First-principles data

| Formula | Space group | System | Theory | Remark | Result | observed |
|---|---|---|---|---|---|---|
| hexagonal La3MgBi5 | P63/mcm | - | r2SCAN meta-GGA | - | bulk modulus 54 GPa | - |
| monoclinic AgCrHfS4 | P2/m | - | r2SCAN meta-GGA | - | field gradient Vzz (Ag) -2.85 ×10²¹ V/m²; field gradient's asymmetry (Ag) 0.03; field gradient Vzz (Cr) 1.03 ×10²¹ V/m²; field gradient's asymmetry (Cr) 0.47; quadrupole coupling size (Cr) 3.74 MHz; highest NQR line (Cr) 1.94 MHz | - |
| YPS | Pnma | - | HSE06+SOC | - | undoped conductivity over relaxation time (a, 600 K) 0.0063 ×10¹⁸ per Ω m s; undoped conductivity over relaxation time (a, 900 K) 0.19 ×10¹⁸ per Ω m s; undoped conductivity over relaxation time (b, 600 K) 0.0018 ×10¹⁸ per Ω m s; undoped conductivity over relaxation time (b, 900 K) 0.053 ×10¹⁸ per Ω m s; undoped conductivity over relaxation time (c, 600 K) 0.00038 ×10¹⁸ per Ω m s; undoped conductivity over relaxation time (c, 900 K) 0.011 ×10¹⁸ per Ω m s | - |
| trigonal Sc2AgGa3 | P3m1 | - | r2SCAN meta-GGA | - | bulk modulus 89 GPa | - |
| lead chlorapatite (Pb5(PO4)3Cl) | - | - | HSEsol | - | calculated least direct gap 4.72 eV | - |
| monoclinic SbS2 | C2/m | - | r2SCAN+D3(BJ) | - | volume 24 Å³/atom | - |
| triclinic Pt10GaSn | P-1 | - | PET-OMat-S (machine-learned potential) | - | transverse speed of sound in a polycrystal 1.203 km/s; elastic Debye temperature 162.1 K | - |
| orthorhombic ordered Ta1.5Nb0.5CN | Pmm2 | - | DFT (PBEsol) | - | phonon-limited resistivity at 300 K 50 μΩ cm | - |
| hexagonal CeFeCoNi3 | P-6m2 | - | r2SCAN meta-GGA | - | net moment 0.7 μB/atom | - |
| hexagonal zinc telluride | P63mc | +1% [11-20] uniaxial strain | DFT-LDA | - | mean electron mass 0.08 m_e | unstrained ZnTe (F-43m): electron mass = 0.13 m_e |
| trigonal HfZr2C2 | P3m1 | - | r2SCAN meta-GGA | doubtful: it includes the strain energy of another functional's geometry | energy of formation -0.9 eV/atom | - |
| tetragonal ordered ZnTe0.25Se0.25S0.5 | I-4 | - | r2SCAN meta-GGA | - | shear modulus 31 GPa; Young's modulus 81 GPa | - |
| orthorhombic Ba4SrAu2 | Ima2 | - | r2SCAN meta-GGA | - | mean Bader basin volume (Ba) 45.8 Å³; mean Bader basin volume (Sr) 54.5 Å³; mean Bader basin volume (Au) 51.6 Å³ | - |
| triclinic PdC10N2H10Cl6 | P-1 | - | r2SCAN+SOC | - | valence spin splitting 0.00 meV; valence spin splitting coefficient α 0.00 eV Å; conduction spin splitting 0.00 meV; conduction spin splitting coefficient α 0.00 eV Å | - |
| AuScSnSe3 | Pnma | - | r2SCAN+rVV10 shifted to the HSE06 gap | - | refractive index at 589 nm (along a) 4.44; refractive index at 589 nm (along b) 3.79; refractive index at 589 nm (along c) 4.33 | - |
| WCo2Rh | Ama2 | - | r2SCAN meta-GGA | - | energy of formation 0.0 eV/atom | - |